First-principles data

Ti2BiLiO6 in R3
functional: PBE
m_h* (harmonic average over directions): 2.084 m0

AlGa2ScO6 in R3, -1.2% [0001] uniaxial strain
functional: GLLB-SC
m_h* (harmonic average over directions): 1.277 m0

Zr2SnPbO6 in R3m
functional: PBEsol
remark: doubtful
m_h* (harmonic average over directions): 0.982 m0

ScInAlN3 in P3m1
functional: LDA
remark: doubtful
m_h* (harmonic average over directions): 0.698 m0

cuprite (dicopper oxide), -0.5% (001) biaxial strain
functional: SCAN
m_h* (harmonic average over directions): 0.430 m0
elastic strain energy: 0.043 meV atom⁻¹
mean in-plane normal stress in the tension-positive convention: -0.090 GPa
experiment: unstrained Cu2O (cuprite, Pn-3m): hole mass 0.58 m_e

ZnMgO2 in P-6m2, biaxially strained by -3% in the (0001) plane, cell otherwise fixed
functional: r²SCAN+D3(BJ)
m_h* (harmonic average over directions): 1.000 m0

zinc-blende GaP in F-43m, -1% uniaxial strain along [110]
functional: PBE+D3
m_h* (harmonic average over directions): 0.227 m0
elastic strain energy: 0.898 meV atom⁻¹
uniaxial stress σ (positive in tension): -1.367 GPa
experiment: unstrained GaP (F-43m): hole mass 0.5 m_e (298 K)

ZrPtGe in F-43m
functional: GLLB-SC
m_h* (harmonic average over directions): 0.369 m0

AlB2N3 in I-4m2, -1% (100) biaxial strain
functional: PBEsol
remark: doubtful
m_h* (harmonic average over directions): 0.801 m0

Zn2SSe in P3m1, -3.6% (0001) biaxial strain
functional: PBEsol
m_h* (harmonic average over directions): 0.309 m0
elastic strain energy: 25.44 meV atom⁻¹
mean in-plane normal stress in the tension-positive convention: -5.671 GPa

indium monochloride in Fm-3m
functional: PBE+SOC
m_h* (harmonic average over directions): 0.338 m0

AlIn2N3 in P3m1
functional: AM05
m_h* (harmonic average over directions): 0.172 m0

ceria (cerium(IV) oxide) in Fm-3m, 2.5 GPa
functional: PBEsol
m_h* (harmonic average over directions): 1.327 m0

tetragonal Ruddlesden-Popper Sr3Hf2O7 in I4/mmm, +1.6% biaxial strain in the (001) plane
functional: r2SCAN
m_h* (harmonic average over directions): 1.475 m0
mean in-plane normal stress in the tension-positive convention: 4.805 GPa

rock-salt strontium monoselenide, -2.4% [110] uniaxial strain
functional: PBEsol
m_h* (harmonic average over directions): 0.398 m0
Hill shear modulus: 29.83 GPa
aggregate Young's modulus Y (VRH): 74.05 GPa
elastic strain energy: 3.525 meV atom⁻¹
uniaxial stress σ (positive in tension): -1.549 GPa

GeZn2O3 in P63mc
functional: PBEsol
m_h* (harmonic average over directions): 2.485 m0

PbGe3Se4 in Pm, +3% (001) biaxial strain
functional: rev-vdW-DF2
m_h* (harmonic average over directions): 0.950 m0
elastic strain energy: 10.40 meV atom⁻¹
mean in-plane normal stress in the tension-positive convention: 2.148 GPa

GaB2P3 in P3m1
functional: r2SCAN
m_h* (harmonic average over directions): 0.281 m0

MgTe in F-43m
functional: PBE
m_h* (harmonic average over directions): 0.417 m0

ZrSiC2 in R3m
functional: r2SCAN
m_h* (harmonic average over directions): 0.815 m0

Al2PSb in P-4m2
functional: PBEsol
m_h* (harmonic average over directions): 0.234 m0
Hill shear modulus: 35.98 GPa
aggregate Young's modulus Y (VRH): 91.65 GPa
c11: 123.6 GPa
c12: 28.74 GPa

PbCa3Se4 in Pm-3m
functional: r2SCAN
m_h* (harmonic average over directions): 0.119 m0

wurtzite zinc(II) sulfide in P63mc, -2% [0001] uniaxial strain
functional: PBEsol
m_h* (harmonic average over directions): 0.405 m0
elastic strain energy: 3.180 meV atom⁻¹
uniaxial stress σ (positive in tension): -2.512 GPa
experiment: unstrained ZnS (P63mc): hole mass 1.4 m_e (along c, top)

zinc-blende cadmium(II) telluride, -1% (110) biaxial strain
functional: r²SCAN+D4
m_h* (harmonic average over directions): 0.211 m0
elastic strain energy: 1.659 meV atom⁻¹
mean in-plane normal stress in the tension-positive convention: -0.658 GPa
experiment: unstrained CdTe (F-43m): hole mass 0.72 mₑ (of the heavy hole)

stishovite (silicon dioxide)
functional: SCAN
m_h* (harmonic average over directions): 1.233 m0

half-Heusler ZrCoSb in F-43m, on the lattice of ZrCoBi
functional: r2SCAN
m_h* (harmonic average over directions): 1.251 m0
maximum site-projected spin moment: 0.000 Bohr magnetons

WMoS2Se2 in Pm, +2% biaxial strain in the (001) plane, other dimensions held
functional: PBE+D3(BJ)
m_h* (harmonic average over directions): 0.737 m0
elastic strain energy: 11.73 meV atom⁻¹
mean in-plane normal stress in the tension-positive convention: 4.824 GPa

Al4HfTiO10 in Amm2, +2.4% biaxial strain in the (001) plane, other dimensions held
functional: LAK
m_h* (harmonic average over directions): 1.120 m0

zinc(II) oxide in F-43m, 12 GPa
functional: r2SCAN
m_h* (harmonic average over directions): 0.533 m0
experiment: ZnO (wurtzite, P63mc) at ambient pressure: hole mass 0.59 m_e (single value)

cubic K2SiF6 in Fm-3m
functional: PBE
remark: doubtful
m_h* (harmonic average over directions): 6.278 m0

rock-salt barium monoselenide, -1% [110] uniaxial strain
functional: TASK
m_h* (harmonic average over directions): 0.563 m0

RhNaK2F6 in Fm-3m
functional: SCAN
m_h* (harmonic average over directions): 6.223 m0